Ca2PdCuP2 (#187), +1% biaxial strain in the (0001) plane; PET-OMAD-S (machine-learned potential); V/N: 18.9 A^3/atom
Cu2Se3 (#12); r2SCAN+rVV10; V/N: 19.9 A^3/atom
Co2AgCuAl6 (#156), at 12 GPa; PET-MAD-S 1.6 (machine-learned potential); V/N: 13.5 A^3/atom
(CH3NH3)2NaRuBr6 (#12); r2SCAN+rVV10; V/N: 13.8 A^3/atom
Ag2CrBr6 (#2); r2SCAN+U+rVV10; V/N: 26.6 A^3/atom
ordered Cd0.25Zn0.5Hg0.25Se0.25Te0.75 (#8), +2% biaxial strain in the (001) plane; BEEF-vdW; V/N: 32.7 A^3/atom
AgCuHgGeTe4 (#82); HSE06+D3; V/N: 28.9 A^3/atom
Mo8O21 (C2); HSE06; V/N: 14.9 A^3/atom
TaGe (#198); r2SCAN; V/N: 16.7 A^3/atom
AgInGa5 (#123), -2.4% biaxial strain in the (110) plane; PET-OMat-S (machine-learned potential) (remark: doubtful: it relaxed to a cell whose proportions differ from the given one's by over 8%); V/N: 20.9 A^3/atom
CsMg4As3 (#123); r2SCAN; V/N: 27.0 A^3/atom
CeRuSn (#12); r2SCAN; V/N: 22.9 A^3/atom
Co2IrAl3 (#123); LDA; V/N: 11.7 A^3/atom
CaY2Se4 (#74); r2SCAN; V/N: 28.3 A^3/atom
tetragonal ZrO2, -1% uniaxial strain along [001]; rigid-ion Morse (force field) (remark: doubtful); V/N: 10.9 A^3/atom; vs measured: unstrained ZrO2 (P42/nmc): volume = 11.16 Å³/atom (diffraction)
FeCoB2 (#11), P21/m order with 40% unlike pairs; PET-OMat-S (machine-learned potential); V/N: 7.9 A^3/atom
Pt2Au4Al (I4/mmm); r2SCAN; V/N: 16.3 A^3/atom
Rb4PuO4 (#12); r2SCAN+rVV10; V/N: 27.7 A^3/atom
CuAgS2C2O6F6 (#146); r2SCAN+D3(BJ); V/N: 13.3 A^3/atom
In3Al2P3Sb2 (Imm2); r2SCAN; V/N: 26.9 A^3/atom
Nb2WCo4Cu (Pmmm); r2SCAN; V/N: 12.7 A^3/atom
Cd4ZnSTe4 (R3m), -1.5% biaxial strain in the (11-20) plane; HSE06; V/N: 31.4 A^3/atom
Sc3Zn2Ge (#164); LDA; V/N: 17.1 A^3/atom
ordered PbHg0.5Zn1.5O3 (#156); r2SCAN; V/N: 15.3 A^3/atom